Simulation summary

## Zr4Ni3Pt (Pmm2)
r2SCAN results
bulk modulus: 155 GPa

## Ag1 Ni9 V2 (#123)
r2SCAN results
bulk modulus: 217 GPa

## Rh₃In₂S₂ shandite
r2SCAN results
bulk modulus: 112 GPa

## Au1 Ga2 Zn1 (#11)
r2SCAN results
bulk modulus: 90 GPa

## TaRu5Si4 (P4/mmm)
r2SCAN results
bulk modulus: 276 GPa

## Ge1 V6 W1 (#200)
r2SCAN results
bulk modulus: 204 GPa

## elpasolite Rb₂NaYF₆
r2SCAN results
bulk modulus: 41 GPa

## N1 Nb1 (#189)
PBEsol results
bulk modulus: 306 GPa
measured: N1 Nb1 (hexagonal epsilon, P63/mmc): bulk modulus 373 GPa (ceramic, 300 K, ultrasonic measurements)

## Fe1 Ga1 Ti2 (#216), same cell size and shape as Mn₂FeGa
PET-OMat-S (machine-learned potential) results
bulk modulus: 283 GPa

## LaNi2Ga5 (Immm)
PET-OMat-S (machine-learned potential) results
bulk modulus: 86 GPa

## Ir1 Pt1 V1 W1 (#47)
PBEsol results
bulk modulus: 319 GPa

## S2 Se1 Y3 (#164)
PBEsol results
bulk modulus: 97 GPa

## MgZn2-type DyOs₂
r2SCAN results
bulk modulus: 228 GPa

## K1 O4 Ru1 (#88)
r2SCAN results
bulk modulus: 26 GPa

## Mg3In4Te9 (C2)
r2SCAN+rVV10 results
bulk modulus: 28 GPa

## InW3Re3S8 (R3)
r2SCAN+rVV10 results
bulk modulus: 69 GPa